First-principles data

1. rhombohedral Bi3SnLa8Te4 (space group R-3m, No. 166): r²SCAN+rVV10 (ρλ)_max (worst transport axis) 26.9 ×10⁻¹⁶ Ω m²
2. orthorhombic InLiF4 (space group Pbcn, No. 60): r2SCAN B/G 1.97, P-wave velocity V_P 5.09 km s⁻¹, shear wave velocity 2.80 km s⁻¹, v_m 3.12 km s⁻¹, Θ_D 412 K, lower limit of lattice thermal conductivity 1.2 W/(m·K)
3. Bi2Si3O9 (space group P63/m), O vacancy, site 6h at 0.06 0.81 0.25: r²SCAN with HSE06 band edges (remark: further charges may be stable) (0/+2) level relative to the valence band maximum 2.30 eV, (0/+2) level's depth below the conduction band minimum 2.78 eV, (−1/0) level relative to the valence band maximum 4.65 eV, (−1/0) level's depth below the conduction band minimum 0.44 eV
4. monoclinic RbH2PO4 (space group P21/c, No. 14): r²SCAN shifted to the HSE06 gap refractive index for 589 nm light polarised parallel to the b-axis 1.50, n (λ = 589 nm, E nearly ⊥ bc) 1.52, refractive index at 8° from [001] at a wavelength of 589 nm 1.53 [experimental value: RbH2PO4 (I-42d): refractive index 1.5165 (at 435.8 nm, in the basal plane, 298 K)]
5. Cu2CdSnTe4 (space group I-42m), Cu on Sn's site: r²SCAN+rVV10 with HSE06 band edges number of singly occupied orbitals in the 0 charge state 1, number of singly occupied orbitals in the -1 charge state 0.00, number of singly occupied orbitals in the -2 charge state 1
6. trigonal IrTlRbF6 (space group P-31c, No. 163): r2SCAN calculated minimum direct band gap 0.58 eV
7. monoclinic Pd8GeTe2 (space group C2/m, No. 12): r2SCAN plasma frequency ω_p 3.53 eV, Fermi velocity v_F (rms) 4.61 ×10⁵ m/s, product of electrical resistivity ρ and carrier mean free path λ 19.9 ×10⁻¹⁶ Ω m², lowest free-carrier plasma energy 2.74 eV, maximum plasma energy ħω_p 3.92 eV, ρλ product along the best axis 15.8 ×10⁻¹⁶ Ω m²
8. Cs2AlF5 (space group P4/mmm): SCAN atomic volume 21 A^3/atom [experimental value: Cs2AlF5 (Pmn21): volume 19.29 Å³/atom (295 K, diffraction)]
9. monoclinic Bi3Sb2S2 (space group C2/m, No. 12): PET-OMAD-S (machine-learned potential) heat of formation -0.1 eV/atom
10. tetragonal AlMg2CuSe4 (space group I-42m, No. 121), scandium replacing magnesium (Sc_{Mg}), under the most favorable growth conditions for the defect: r²SCAN with HSE06 band edges (remark: further charges may be stable) defect formation energy E^f for a mid-gap Fermi level 1.15 eV
11. La8O5N3 (space group R-3m): r2SCAN bare Drude plasma energy 5.11 eV, minimum principal-axis bare plasma energy ħω_p,min 5.00 eV, energy of the lowest-lying plasmon 2.34 eV, photon-energy span of the clear window above the plasmon 0.58 eV, −Re(ε)/Im(ε) at a wavelength of 633 nm 4.7, solar absorptance of an opaque sample 32 %
12. monoclinic Fe2Mn5 (space group C2/c, No. 15): r2SCAN bulk modulus B_0 92 GPa
13. cubic Al7Ag (space group Fm-3m, No. 225): r2SCAN minimum silver–aluminum bond distance d_min 2.84 Å, distance between nearest aluminum atoms 2.84 Å
14. hexagonal perovskite Ta4Ba5O15, temperature: 300: HSE06 component of the lattice thermal conductivity tensor along c at 300 K (DFT-HSE06, BTE) 1.72 W/(m·K)
15. C12H20N2O2 (space group C2/c): r²SCAN+rVV10 elastic stiffness constant C11 16.6 GPa, elastic stiffness constant C12 5.7 GPa, elastic stiffness constant C13 8.5 GPa, elastic stiffness constant C22 20.9 GPa, elastic stiffness constant C23 8.0 GPa, elastic stiffness constant C33 18.6 GPa
16. trigonal Cr3ScTe6 (space group P-31c, No. 163): r²SCAN+rVV10 shear modulus G 28 GPa, Young's modulus (Y) 69 GPa
17. monoclinic IrNiSr2O6 (space group C2/m, No. 12): r²SCAN+U shear modulus G 41 GPa, Young's modulus (Y) 113 GPa
18. trigonal Zr3SSe3Te2 (space group P3m1, No. 156), niobium replacing zirconium (Nb_{Zr}) (site 3 of 3), 1 of 12 replaced: rVV10 density of states N(E) averaged over approximately E_F ± 0.4 eV 0.356 states/eV per atom
19. cubic Cs3AsO3 (space group P213, No. 198): r²SCAN+rVV10 m_e* (DOS) 3.5 m_0, effective DOS N_c (T = 300 K) 1.6e+20 per cm³, energy difference between the first and second conduction bands 0.00 eV, hole effective mass 4.4 m_0, m*_DOS,h 8.3 m_0, effective density of states in the valence band at 300 K 6e+20 per cm³
20. tetragonal ordered In0.75Ga0.25As (space group P-4m2, No. 115), in the In3GaSb4 lattice: HSE06 minimum optical phonon frequency ω_min at the Γ point (imaginary modes negative) 48.83 1/cm
21. tetragonal Pd4Ni5 (space group I4/mmm, No. 139): r2SCAN distance between nearest nickel atoms 2.50 Å, minimum nickel–palladium bond distance d_min 2.51 Å
22. orthorhombic SrBi2Ta2O9(100) on a cubic CaO(100) substrate: r²SCAN+rVV10 with HSE06 band edges valence band lineup (film measured from the substrate) -0.150 eV, conduction band lineup (film measured from the substrate) -1.73 eV
23. tetragonal Ga3Pt4MnCa2 (space group P-4m2, No. 115): r2SCAN calculated band gap 0.0 eV
24. triclinic C16H14N4O2S (space group P-1, No. 2): HSE06 calculated minimum direct band gap 3.59 eV, calculated band gap in the presence of spin-orbit coupling 3.57 eV